Calculated properties

| Formula | Space group | Case | Theory | Remark | Result | experimental value |
|---|---|---|---|---|---|---|
| tetragonal PuOCl | P4/nmm, tetragonal | - | r2SCAN+U | - | magnetisation 1.05 T | - |
| HgMoO4 | C2/c | electrons | HSE06 with spin–orbit coupling | - | Seebeck coefficient at 300 K (doping 1e+18 per cm³) -595 μV/K; Seebeck coefficient at 300 K (doping 1e+19 per cm³) -398 μV/K; Seebeck coefficient at 300 K (doping 1e+20 per cm³) -214 μV/K; Seebeck coefficient at 300 K (doping 1e+21 per cm³) -99 μV/K | - |
| D019 WCo3 | - | -3% biaxial strain in the (0001) plane, other dimensions held | PET-OMat-S (machine-learned potential) | - | lowest optical phonon at the zone centre (negative if imaginary) 119.1 cm⁻¹ | - |
| trigonal ordered Hf0.5Ti1.5C | P-3m1, trigonal | - | r2SCAN | - | nearest neighbours (Ti–C) 2.13 Å; nearest neighbours (Hf–C) 2.23 Å | - |
| monoclinic Ta4Nb5Rh2 | C2/m, monoclinic | - | r2SCAN | - | colour CIELAB (L*) 84; colour CIELAB (a*) -1; colour CIELAB (b*) 7; colour CIELAB (C*) 7 | - |
| MnV3Sb2(PO4)6 | P1 | - | r2SCAN+U | - | magnetic moment 0.28 μB/atom | - |
| SrTb2S4 | Pnma | at 600 K | r2SCAN | - | lattice thermal conductivity (a) 0.67 W/(m K); lattice thermal conductivity (b) 1.7 W/(m K); lattice thermal conductivity (c) 0.96 W/(m K) | - |
| post-perovskite MgGeO3 | Cmcm, orthorhombic | -0.5% biaxial strain in the (001) plane | PET-OMAD-S (machine-learned potential) | - | energy relative to the unstrained cell 0.598 meV/atom; mean in-plane stress, positive in tension -2.103 GPa | - |
| tetragonal CuAgAu2 | P4/mmm, tetragonal | - | r2SCAN | - | formation energy -0.02 eV/atom | - |
| AgBi2RuO8 | Cmmm | at 600 K | r2SCAN | - | median free path (heat carriers) 12 nm; median speed (heat carriers) 2.6 km/s; median lifetime (heat carriers) 4.0 ps | - |
| Nb5V2 | R-3m | - | PBEsol | - | volume 16.3 Å³/atom | - |
| ZrAuIn | P63/mmc | - | PBEsol | - | formation energy -0.48 eV/atom | - |
| face-centered cubic Co | - | - | r2SCAN | - | bulk modulus 213 GPa | bulk modulus = 182 GPa (300 K) |
| orthorhombic Zr2AsPS2 | Imm2, orthorhombic | As 3d5/2 core level | HSE06 | - | binding energy from the Fermi level 39.97 eV | - |
| monoclinic CuZnP4O12 | C2/c, monoclinic | - | r2SCAN+U | - | energy above hull 7 meV/atom; density 3.50 g/cm³ | - |
| hexagonal LaPt2In | P6_3/mmc, hexagonal | - | r2SCAN | - | permittivity at 633 nm (ε1) -4.1; permittivity at 633 nm (ε2) 11 | - |
| triclinic DyPSe3S | P-1, triclinic | vacancy on the Se sublattice, site 2i at 0.07 0.04 0.73 | r2SCAN+rVV10 with HSE06 band edges | further charges may be stable | emission width at 300 K (electron capture at charge +1) 0.41 eV | - |
| monoclinic V2CoIrSi2 | Pm, monoclinic | - | r2SCAN | - | elastic constant (C46) 17.5 GPa | - |
| skippenite (Bi2Se2Te) | R-3m | P substituting for Se, 1 in 14 | optB88-vdW | doubtful | net spin moment of the cell 0.226 μB; largest spin moment on one atom 0.031 μB | - |
| (010) orthorhombic CaO2 surface | Pna2_1, orthorhombic | 7.2 Å film | SCAN | - | surface electron affinity 1.28 eV | - |
| Y4PdAl3 | P4/mmm | - | r2SCAN | metallic, and in good metals electrons carry most of the heat | bulk over shear modulus 2.04; longitudinal sound speed 4.92 km/s; transverse sound speed 2.68 km/s; mean sound speed 2.99 km/s; Debye temperature 313 K; minimum lattice thermal conductivity 0.71 W/(m K) | - |
| tetragonal ZrRh2Si2 | I4/mmm, tetragonal | - | r2SCAN | - | electrons per atom (filled shells, Zr 4d) 3.0; band centre from the Fermi level (filled shells, Zr 4d) -2.60 eV; electrons per atom (filled shells, Rh 4d) 8.4; band centre from the Fermi level (filled shells, Rh 4d) -3.59 eV; electrons per atom (filled shells, Si 3p) 2.8; band centre from the Fermi level (filled shells, Si 3p) -4.40 eV | - |
| (111) spinel ZnGa2O4 surface | - | outermost layer half a plane of Ga, subsurface Zn | r2SCAN | - | filled surface states above valence top 0.71 eV; empty surface states below conduction bottom 2.18 eV; tensile surface stress averaged over directions -2.6 N/m | - |
| Sc5TiCo6 | Cmmm | - | r2SCAN | - | nearest neighbours (Ti–Co) 2.61 Å; nearest neighbours (Sc–Co) 2.65 Å | - |